Calculated properties

crystal	symmetry	case	functional	remark	result	observed
cubic Co-Zr-Al compound Co2ZrAl	Fm-3m	neutral vacant aluminum site (VAl), Al-rich	r2SCAN	ends as Co on Al's site beside a vacancy of Co	ΔEf without atomic relaxation 4.39 eV; change in net magnetisation 0.7 Bohr magnetons	-
NiAs-type SnCu	-	(0001) surface plane, terminated by half a layer of Cu, with Sn beneath	r2SCAN	-	directionally averaged tensile surface stress 1.5 N/m	-
Nb2Mn3Pt	R-3m	Pd substituting for Pt, 1 in 4	vdW-DF3-opt1	-	DOS within ~0.4 eV of EF 1.114 states/eV per atom	-
Zr2O	P312	-	PBEsol	-	V/N 15.6 Å3/atom	-
Cs2AsF5	I4mm	-	SCAN+rVV10	-	ΔHf -2.73 eV per atom	-
rhombohedral hafnium aluminum carbide (Hf2AlC)	R3m	-	r2SCAN	-	min. optical phonon freq. at Γ (imag. as negative) 137.7 cm⁻¹	-
orthorhombic Ti-Nb-Co compound Ti2NbCo3	Imma	-	r2SCAN	-	Drude plasma energy ħΩ_p 3.53 eV; √⟨v_F²⟩ 3.54 ×10⁵ m/s; figure of merit ρ0λ 15.7 ×10⁻¹⁶ Ω m²; minimum unscreened plasma frequency 3.33 eV; maximum Drude plasma frequency 3.64 eV; electrical resistivity times electron mean free path (ρ·λ) for transport along the best axis 14.6 ×10⁻¹⁶ Ω m²	-
15R-SiC	R3m	-	r2SCAN	without LO-TO splitting	highest phonon wavenumber at q = 0 (without LO–TO splitting) 945 cm⁻¹	highest zone-centre phonon = 965 cm⁻¹ (15R, Raman)
tetragonal In2Ba4Te2S5	P4/mbm	-	r²SCAN+rVV10 and r²SCAN	-	centre wavenumber of the strongest Raman band 164 cm⁻¹; percentage of the total Raman spectral area in the strongest line 16; scattering efficiency per unit path length and solid angle of the strongest Raman peak 750 ×10⁻⁹ per cm per sr; total Raman scattering efficiency 4700 ×10⁻⁹ per cm per sr; mean optical dielectric constant 5.83	-
P63/mmc Mg(0001) on F-43m ScPdSb(110)	-	-	r²SCAN+rVV10	this method failed a lab check: work of separation	W_sep 1.56 J m-2	-
orthorhombic Ta-Nb-Mo compound Ta2Nb3Mo	Amm2	-	PET-OMAD-S (machine-learned potential)	-	V/N 17.2 Å3/atom	-
SmVO4	I41/amd	-	r2SCAN	4f levels left out	dE_g/dP 8.2 meV/GPa; computed band gap volume deformation potential -1.07 eV; computed dE_g^dir/d ln V -1.07 eV; B 132 GPa	bulk modulus = 129 GPa (powder, high-pressure X-ray diffraction in methanol-ethanol-water)
tetragonal tantalum silicide (TaSi2)	I4/mmm	(110) surface plane, TaSi2-terminated, with TaSi2 beneath	r2SCAN	-	surface energy γ 2.26 J m-2	-
Y2Ni2Al3Ga	Cm	-	PBEsol	-	longitudinal wave velocity of the polycrystalline aggregate 5.725 km/s; transverse sound velocity vt of the polycrystalline aggregate 3.292 km/s; Debye temperature derived from elastic moduli 421.8 K	-
trigonal barium strontium antimonide (Ba2SrSb2)	P-3m1	at 300 K	r²SCAN+rVV10	-	phonon frequency at 50% of cumulative κ_lat (grain size 100 nm) 38 cm⁻¹; phonon frequency at 90% of cumulative κ_lat (grain size 100 nm) 102 cm⁻¹	-
orthorhombic barium strontium rhodium oxide (BaSr2RhO5)	Immm	-	r2SCAN	-	ΔHf -2.38 eV per atom	-
ZnMn2O8	P-3	-	r²SCAN+rVV10	-	Zn 3d orbital occupancy per atom 9.8; Zn 3d-band center vs. VBM (occupied states) -4.25 eV; Mn 3d orbital occupancy per atom 4.7; Mn 3d-band center vs. VBM (occupied states) -4.23 eV; O 2p orbital occupancy per atom 4.6; O 2p-band center vs. VBM (occupied states) -2.24 eV	-
CrRu2Ir6	C2/m	-0.8% biaxial strain in the (001) plane	r2SCAN	-	V/N 13.6 Å3/atom	-
SrAl2SiS6	C2/c	(021) surface, ending in Al over AlS4, from the bulk band edges	r²SCAN+rVV10	-	VBM depth below vacuum 6.53 eV	-
tetragonal ZnAg2SiTe4	I-4	vacant silicon site (VSi)	r²SCAN+rVV10 with HSE06 band edges	further charges may be stable	(2-/3-) triple acceptor level above the valence band 1.19 eV; (2-/3-) triple acceptor level below the conduction band 0.37 eV	-
orthorhombic SrSbO2I	Cmcm	-	r2SCAN	-	ΔHf -2.06 eV per atom	-
orthorhombic Nb-Co-Ni compound NbCoNi	Cmcm	-	PBEsol	-	bulk modulus B 238 GPa	-
Cs6Ba2CaI12	R-3	-	r2SCAN	-	bulk modulus B 10 GPa	-
MgSn2O5	Cc	-	HSE06	-	computed Eg (direct) 3.83 eV	-
trigonal Mo2WTe2S4	P3m1	-	HSE06	-	computed electronic band gap Eg with SOC included 0.00 eV	-
monoclinic chromium phosphide (CrP4)	Cc	-	r2SCAN	-	density of states at the Fermi energy 0.24 per eV per atom	-
tetragonal palladium gallium silicide (Pd5GaSi)	P4/mmm	-	r2SCAN	-	reflectance at 450 nm 60 %; reflectance at 550 nm 64 %; reflectance at 633 nm 62 %; reflectance at 650 nm 61 %	-
Sc4Mg3Co2	P2/m	-	r2SCAN	metallic, and in good metals electrons carry most of the heat	B/G 1.96; longitudinal speed of sound 5.25 km/s; transverse acoustic velocity 2.89 km/s; average speed of sound 3.22 km/s; Debye characteristic temperature 351 K; minimum phonon thermal conductivity 0.82 W/(m·K)	-
monoclinic Na2CS3	C2/c	-	r2SCAN	-	lattice vibrational free energy at 50 K 50 meV/atom; lattice vibrational free energy at 100 K 46 meV/atom; lattice vibrational free energy at 200 K 28 meV/atom; lattice vibrational free energy at 298 K 0.0 meV/atom; lattice vibrational free energy at 600 K -123 meV/atom; lattice vibrational free energy at 1000 K -342 meV/atom	-
monoclinic BiIn2LaTe2S2	P2/m	-	LMBJ	doubtful	direction-averaged hole mass mh (harmonic mean) 0.080 mₑ	-
Ba4TiSb4	P42/nmc	Cr on Ti's site	r²SCAN+rVV10 with HSE06 band edges	further charges may be stable	(0/1-) acceptor level above the valence band 0.60 eV; (0/1-) acceptor level below the conduction band 0.48 eV; (1-/2-) double acceptor level above the valence band 0.81 eV; (1-/2-) double acceptor level below the conduction band 0.28 eV; (2-/3-) triple acceptor level above the valence band 1.05 eV; (2-/3-) triple acceptor level below the conduction band 0.03 eV	-
Rb2NbBr6	I4/mmm	-	r²SCAN+rVV10	-	magnetization M 0.00 μB per atom	-